compound, source, magnetic order
"InCrO3 (Pnma, in a C-type pattern, at 1.5 K, by neutron diffraction, on a polycrystal)", lab-measured, antiferromagnetic
"Tb2Ti2O7 (Fd-3m, down to 0.07 K)", lab-measured, none
"BaCrO3 (P63/mmc, at low temperature)", lab-measured, ferrimagnetic
"CaFe2As2 (Fmmm, orthorhombic, antiferromagnetic)", lab-measured, antiferromagnetic
"CaNi2 (Fd-3m, down to 2 K, by magnetisation and heat capacity, on a single crystal)", lab-measured, none